DFT results

Crystal & Symmetry & Theory & Calculated band-gap energy [eV] & measured \\
\hline
W$_{2}$CoPt$_{5}$ & Amm2 & r2SCAN meta-GGA & 0.00 & - \\
Sr$_{2}$ZrTiO$_{6}$ & C2/m & DFT (PBEsol) & 2.66 & - \\
VF$_{3}$ & R$\bar{3}$c & r²SCAN+U+rVV10 & 0.89 & - \\
K$_{2}$CuGa$_{3}$Se$_{6}$ & C2/c & HSEsol & 2.36 & - \\
AgInSe$_{2}$ & Pmc2$_{1}$ & DD-RSH-CAM with spin-orbit coupling & 1.13 & AgInSe2 (chalcopyrite, I-42d): band gap 1.22 eV (13 K, optical absorption) \\
AgPtAuO$_{2}$ & C2/m & r2SCAN meta-GGA & 0.00 & - \\
CoFeS4 & P2/m & HSE06 hybrid DFT & 0.00 & - \\
Cs$_{3}$Bi$_{3}$Te$_{2}$SSe$_{3}$ & Cm & HSE06 hybrid DFT & 1.60 & - \\
SrMgPt$_{2}$Si$_{2}$ & P$\bar{3}$m1 & r2SCAN meta-GGA & 0.00 & - \\
CdInGaSe$_{2}$Te$_{2}$ & C2 & DFT (PBEsol) & 0.89 & - \\
NaInP$_{2}$S$_{6}$ & Fdd2 & r²SCAN+rVV10 & 2.66 & - \\
CaNpTcO$_{6}$ & P$\bar{3}$1c & HSE06 hybrid DFT & 2.32 & - \\